Calculated properties

With r2SCAN+rVV10, we obtain for KYI3 (P6_322, hexagonal) a mean atomic volume of 44 Å^3/atom. With r2SCAN+rVV10, we obtain for Mg3(O2)4 (R-3m, rhombohedral) a maximum local moment m_max of 0.22 μB, a magnetization of 0.00 T and a lowest energy among non-FM spin configurations, referenced to FM of -4 meV per magnetic atom. Calculations on D022 TiAl3 (I4/mmm, tetragonal) (6 GPa) with DFT (PBEsol) yield a mean atomic volume of 15 Å^3/atom. Calculations on scheelite SrWO4 with DFT (PBEsol) yield an elastic stiffness constant C33 of 104.5 GPa, an elastic stiffness constant C44 of 31.27 GPa, an isotropic Poisson ratio (VRH) of 0.306, a longitudinal wave speed cL in a polycrystal of 4.223 km s⁻¹, a vt (polycrystal) of 2.233 km s⁻¹ and a Debye temperature from elastic wave velocities of 304.9 K. With r2SCAN+U, we obtain for Li4Fe4MoO10 (C2/m) a calculated lowest direct bandgap of 0.77 eV. Calculations on a freestanding sheet of ScSbSe2Te (R3m, rhombohedral) (number of layers: 1) with MACE-MPA-0+D3(BJ) (machine-learned potential) yield a cleavage energy of 0.5 J/m². Calculations on KNa5Te2F2 (P4/mmm) with DFT (r2SCAN) yield an εs of 11. With DFT (PBEsol), we obtain for PbCdSe2 (R-3m) an E_f of -0.5 eV per atom. With HSE06@PBE, we obtain for cristobalite-type BPO4 (I-4, tetragonal) (4 GPa) a calculated smallest valence-to-conduction band gap at the same k-point of 10.12 eV. Calculations on CaNi5 (P6/mmm) with r2SCAN, from the Fermi surface yield a mean plasma frequency of 4.28 eV. With hybrid DFT (HSE06), we obtain for Li2TlInO4 (I-4m2, tetragonal) a calculated lowest direct bandgap of 2.91 eV. With DFT (PBE), we obtain for ScTiGa (P6_3/mmc, hexagonal) a mean atomic volume of 18 Å^3/atom. Calculations on Ba2ZnWO6 (P6_3mc, hexagonal) with DFT (r2SCAN) yield a magnetic moment of 0.0 Bohr magnetons per atom. With DFT (r2SCAN), we obtain for NbO2F (P4/mmm) an ε_inf of 4.94. With r2SCAN+rVV10, we obtain for the (111) surface of OsGa2 (Fddd) a WF of 4.6 eV. With DD-RSH-CAM with spin-orbit coupling, we obtain for Cu2Ga2Se3S (C2, monoclinic) a calculated bandgap energy of 2.1 eV. Measurements on CuGaS0.5Se1.5 (alloy, I-42d) find a band gap of 1.87 eV (experimental value quoted from Samanta).